{"formula": "intermetallic Ba5PtAuAl18", "sg": "P-1, no. 2", "xc": "r2SCAN meta-GGA", "cell volume per atom [Å³ per atom]": 23.2}
{"formula": "1T-tin diselenide", "sg": "P-3m1, no. 164", "expt.": "volume = 25.74 Å³/atom (diffraction)", "xc": "optB88-vdW", "cell volume per atom [Å³ per atom]": 27.4}
{"formula": "indium lanthanum telluride (InLaTe2)", "sg": "R3m, no. 160", "xc": "HSE06 hybrid DFT", "cell volume per atom [Å³ per atom]": 38.1}
{"formula": "potassium sodium tantalum oxide (K3NaTa4O12)", "sg": "R3m, no. 160", "xc": "r2SCAN meta-GGA", "cell volume per atom [Å³ per atom]": 12.6}
{"formula": "Nb3TaK4O8F8", "sg": "P2/c, no. 13", "xc": "r²SCANh", "cell volume per atom [Å³ per atom]": 15.4}
{"formula": "AgMgGaF6", "sg": "P-31c", "xc": "r2SCAN meta-GGA", "cell volume per atom [Å³ per atom]": 13.4}
{"formula": "Ca3SeTe2", "sg": "P-3m1", "xc": "MACE-MPA-0 (machine-learned potential)", "cell volume per atom [Å³ per atom]": 30.6}
{"formula": "intermetallic VW", "sg": "Fd-3m, no. 227", "xc": "SOGGA11", "cell volume per atom [Å³ per atom]": 15.1}
{"formula": "strontium aluminum titanium oxide (SrAl2TiO6)", "sg": "R-3, no. 148", "xc": "PET-OMat-S (machine-learned potential)", "cell volume per atom [Å³ per atom]": 12.9}
{"formula": "intermetallic Y6PdPtZn4", "sg": "Pmmm, no. 47", "case": "(2,2) superlattice", "xc": "PET-OMat-S (machine-learned potential)", "cell volume per atom [Å³ per atom]": 22.4}
{"formula": "potassium zinc ruthenium chloride (KZnRuCl6)", "sg": "P312, no. 149", "xc": "r²SCAN+rVV10", "cell volume per atom [Å³ per atom]": 25.6}
{"formula": "intermetallic AgPt3", "sg": "Pmmm, no. 47", "expt.": "AgPt3 (Pm-3m): volume = 14.83 Å³/atom (diffraction)", "xc": "DFT (PBEsol)", "cell volume per atom [Å³ per atom]": 15.3}
{"formula": "intermetallic Rh2HfGa", "sg": "I4/mmm, no. 139", "xc": "r2SCAN meta-GGA", "cell volume per atom [Å³ per atom]": 15.3}
{"formula": "HfTaAu", "sg": "P4/nmm", "xc": "r2SCAN meta-GGA", "cell volume per atom [Å³ per atom]": 18.9}
{"formula": "vanadium gallium silicide (V4GaSi)", "sg": "P4/mmm, no. 123", "xc": "DFT (PBEsol)", "cell volume per atom [Å³ per atom]": 13.2}
{"formula": "NiTeBr", "sg": "C2/m, no. 12", "xc": "rev-vdW-DF2", "cell volume per atom [Å³ per atom]": 22.5}